Computed values

compound	symmetry	system	theory	result	experiment
akimotoite (MgSiO3)	R-3	at 12 GPa	PET-OMAD-S (machine-learned potential)	frequency of the lowest Γ-point optical mode (negative values denote imaginary frequencies) 305.1 cm^-1; orientation-averaged linear thermal expansion coefficient α_L(300 K) 4.863 ppm/K; heat-capacity-weighted average of the mode Grüneisen parameters at 300 K 1.200; heat capacity C_p at 300 K 76.60 J/(mol K); 298.15 K entropy 49.960 J/(mol K)	MgSiO3 (Pbca) at ambient pressure: Grüneisen parameter 1.05 (single crystal, 295 K); MgSiO3 (R-3) at ambient pressure: linear thermal expansion coefficient 8.13 10⁻⁶/K (298 to 876 K, X-ray cell volumes), heat capacity 77 J/(mol K) (300 K, smoothed fit to three published calorimetric data sets), standard entropy 53.7 J/(mol K) (298.15 K, thermal relaxation calorimetry)
rock-salt strontium monoxide (SrO)	-	-	GGA-PBE	orientation-averaged linear thermal expansion coefficient α_L(300 K) 14.31 ppm/K; heat-capacity-weighted average of the mode Grüneisen parameters at 300 K 1.700; heat capacity C_p at 300 K 46.26 J/(mol K); 298.15 K entropy 56.92 J/(mol K)	linear thermal expansion coefficient 13.9 10⁻⁶/K (293 to 1473 K), Grüneisen parameter 1.74, heat capacity 45 J/(mol K) (298.15 K, evaluated compilation), standard entropy 54.4 J/(mol K) (298.15 K, evaluated compilation)
ordered Zr0.5Ti0.5B2	P6/mmm, #191	-	r2SCAN, harmonic, at constant volume	constant-volume heat capacity at 298 K (r2SCAN, harmonic approximation) 45.6 J/(mol K)	-
intermetallic YbLuNi2	Fm-3m, #225	-	a learned potential, quasi-harmonic to first order, at constant pressure, on a structure that the potential relaxed and DFT didn't	MLIP-predicted specific heat at constant pressure at 300 K 98.8 J/(mol K)	-